K2Li3GaO4 [P21/c]; r²SCAN; gap slope with pressure: 86.6 meV/GPa; theoretical gap slope with log volume: -5.50 eV; theoretical least direct gap slope with log volume: -5.50 eV; hydrostatic bulk modulus: 63.5 GPa
MgIr4Zn2Ga [P4/mmm]; r²SCAN; formation energy: -0.34 eV/atom
cubic BP (110)/tetragonal MgF2 (110) heterostructure; r²SCAN+rVV10 with HSE06 band edges; valence offset (film less substrate): 6.05 eV; conduction offset (film less substrate): -1.63 eV
ZrMnPt2 [I4/mmm]; r²SCAN; volume: 16.5 Å³/atom
majindeite (Mg2Mo3O8), Dy-on-Mg substitution (Dy_{Mg}), site 2b at 1/3 2/3 0.39, in the growth that favours it most; r²SCAN with HSE06 band edges (remark: further charges may be stable); formation energy with Fermi level at valence band top (charge +1): -0.68 eV
Co75Si15B10 amorphous alloy; r²SCAN (remark: a learned potential made the glass; some cells are partly ordered); harmonic heat capacity (500 K): 0.479 J/(g K); harmonic heat capacity (600 K): 0.487 J/(g K)
interface between PdTe and β-Ga2O3 (001); r²SCAN; interface energy: 1.66 J/m²
Ti3O3N2 [Cmcm], holes; r²SCAN+SOC; highest power factor over relaxation time (with a coefficient of at least 100 microvolt per K, 600 K): 11 ×10¹⁰ W/(m K² s)
a-In2O3-Ga2O3-ZnO (34.2 mol% Ga2O3 and 29.1 mol% ZnO, balance In2O3); r²SCAN+rVV10 (remark: a learned potential made the glass); mean Born charge (Ga): 2.94 e; mean Born charge (In): 3.25 e; mean Born charge (O): -2.07 e; mean Born charge (Zn): 2.16 e
Cs2Al2O(PO4)2 [P-1], (1-11) face, terminated by O over O and AlO, from the bulk band edges; HSE; surface electron affinity: 1.62 eV
Hf4ZrSSe9 [Cm]; rev-vdW-DF2; theoretical band gap: 0.33 eV
Sn3Si [Imm2]; DFT-LDA; formation energy: 0.11 eV/atom
SrAg6Sb2 [P4/mmm]; r²SCAN; plasma frequency: 5.07 eV; rms Fermi velocity: 8.90 ×10⁵ m/s; resistivity times mean free path: 18.1 ×10⁻¹⁶ Ω m²; lowest plasma frequency: 4.59 eV; highest plasma frequency: 5.93 eV; resistivity times mean free path along best axis: 14.8 ×10⁻¹⁶ Ω m²
BiFeO3 [R3m]; r²SCAN+U; volume: 13.0 Å³/atom [experiment: BiFeO3 (R3c): volume = 12.47 Å³/atom (295 K, diffraction)]
La8PtAu2 [C2/m], (110) surface, 5.0 Å film; HSE; work function: 2.65 eV
BeCdO2 [Pmn21]; r²SCAN+D3(BJ); volume: 10.1 Å³/atom